At the r²SCAN level, barium tetrafluoroberyllate (BaBeF₄) (I4₁/a) shows a density ρ of 4.40 g/cm^3, a decomposition energy ΔEd (compound minus competing phases) of 36 meV per atom and a cohesive energy Ec of 5.46 eV atom⁻¹.
According to PBE+D3(BJ), a free-standing 2D crystal of t-barium tetrafluorostannate (layer number N = 1) has a cleavage energy Ecl of 0.27 J m⁻².
At the r²SCAN level, Li₆Cu₈Zn₁₅ (R3̄m) shows an E_form of -0.16 eV atom⁻¹.
At the r²SCAN level, LaSbO4 (P2/c) shows a magnetic moment per atom of 0.00 μB per atom.
According to r2SCAN+rVV10, Bi₇Se₉Br₃ (P3) has a density ρ of 6.82 g/cm^3, a decomposition energy ΔEd (compound minus competing phases) of 57 meV per atom and a cohesive energy Ec of 2.93 eV atom⁻¹.
According to r²SCAN, Li₄SeBr₂ (R3m) has an ion-clamped dielectric constant of 3.28.
At the HSE06 level, KAu3S2 (P-3m1) shows a magnetic moment per atom of 0.00 μB per atom.
According to r²SCAN, Cu₃TiO₄ (C2/m) has a cell volume per atom of 11.8 Å^3/atom.
According to r2SCAN+U, Mn₂O(SO₄) (C2/m) has a maximum on-site magnetic moment of 4.07 Bohr magnetons, a μ0M of 0.00 T and an energy advantage of parallel spin alignment over the best alternative arrangement of -45 meV per magnetic atom.
According to PET-MAD-S 1.6 (machine-learned potential), AgGa (P6̄m2) has a cell volume per atom of 17.2 Å^3/atom. In the lab, AgGa (Pm-3m) shows a volume of 15.94 Å³/atom (diffraction).
At the r²SCAN level, K₃Fe₂S₄ (P1) shows a density ρ of 2.47 g/cm^3, a decomposition energy ΔEd (compound minus competing phases) of 52 meV per atom and a cohesive energy Ec of 3.71 eV atom⁻¹.
At the PBE+U level, TeMoO6 (P4/mmm) (at 5 GPa) shows a calculated band gap of 0.00 eV.
According to PBEsol, barium nitride hydride (Ba₂NH) (R3̄m) (-0.5% (0001) biaxial strain) has a lattice strain Δd/d0 of the (0001) planes of 0.363 %.
At the r²SCAN level, LiMg₂Mn₂Te₅ (C2) shows a cell volume per atom of 32.1 Å^3/atom.
According to r2SCAN+rVV10, CeCl₂F₆ (C2/m) has a cell volume per atom of 16.6 Å^3/atom.
According to r2SCAN, for the best-conducting or the mean polarisation, Rb₂AuTl (I4/mmm) (remark: above a zero of ε1 at 0.84 eV that is too damped to count) has an Epl of the lowest plasmon mode (best-conducting or average polarization) of 1.81 eV.
At the r²SCAN level, ZnInGaAl₂ (I4mm) shows a magnetic moment per atom of 0.00 μB per atom.
According to r²SCAN, RbCaIn₂P₃ (P4₂/mmc) has a density ρ of 3.52 g/cm^3, a decomposition energy ΔEd (compound minus competing phases) of 147 meV per atom and a cohesive energy Ec of 3.12 eV atom⁻¹.
At the r²SCAN level, YIn₂ (Cmmm) shows a r2SCAN resistivity of a square wire of width 8 nm at 300 K of 35.9 μΩ·cm.
At the PBEsol+DMFT at 600 K level, Li₂PdF₄ (I4/mmm) (double counting: following, kelvin: 600) shows a spectral weight on magnetic ions normalised to the total at the poorer edge of the DMFT energy gap, assigned 0 if there is no gap or a broad band sets it of 73 %.
According to HSE06, ordered BaTe₀.₅Se₁.₅ (C2) has a calculated minimum direct energy gap of 1.64 eV.
At the r²SCAN level, RbNaO (Cmcm) shows an ion-clamped dielectric constant (r²SCAN) of 3.23.
According to HSE06, Mn6Sb2Se3 (R3m) has a calculated band gap of 0.00 eV.
According to r²SCAN, LuAlSnO5 (Pbam) has a maximum eigenvalue of the hole effective-mass tensor of 8.18 mₑ, a VB1–VB2 splitting at the VBM of 0.00 eV, a closest approach in energy of the next band to the lowest conduction band in the vicinity of the CBM of 1.33 eV, a smallest energy separation to the next band among states near the valence band maximum of 0.00 eV, an abs(Ec↑ − Ec↓) of 0.00 eV and an energy separation between the VBM and the opposite-spin valence band edge of 0.00 eV.
According to LDA, InTe (P-6m2) (remark: doubtful: the gap is so narrow that the bands may be crossed or inverted) has a calculated band gap of 0.13 eV. Experimentally, InTe (tetragonal TlSe-type, I4/mcm) has a band gap of 0.4 eV (77 K, scanning tunnelling spectroscopy).
At the DD-r2SCANH with spin-orbit coupling level, Ca₂PbI₆ (P3̄1m) shows a calculated band gap of 3.57 eV.
According to PET-OMat-S (machine-learned potential), lithium calcium germanate (Li₂CaGeO₄) (I4̄2m) (+4.5% (001) biaxial strain) has a cell volume per atom of 11.6 Å^3/atom. As measured, unstrained Li2CaGeO4 (I-42m) has a volume of 10.89 Å³/atom (diffraction).
At the r²SCAN level, Li₃Ni₂Sb₂ (I4̄2d) shows a cell volume per atom of 15.2 Å^3/atom.
According to PBE, ordered K₀.₂₅Na₀.₇₅Cl (Pm3̄m) has a cell volume per atom of 25.8 Å^3/atom.
According to PBE, barium manganese fluoride (BaMnF₄) (Cmc2₁) has a density ρ of 4.49 g/cm^3, a decomposition energy ΔEd (compound minus competing phases) of 0 meV per atom and a cohesive energy Ec of 4.85 eV atom⁻¹. In the lab, BaMnF4 (Cmc21) shows a density of 4.72 g/cm³ (orthorhombic, direct measurement).
According to PBEsol, TiMoN2 (Imm2) (-2.4% biaxial strain in the (001) plane) has a cell volume per atom of 9.2 Å^3/atom.
At the B3LYP level, zinc-blende CdTe (F-43m) shows a calculated smallest direct gap of 1.860 eV. Experimentally, it has a band gap of 1.44 eV (298 K).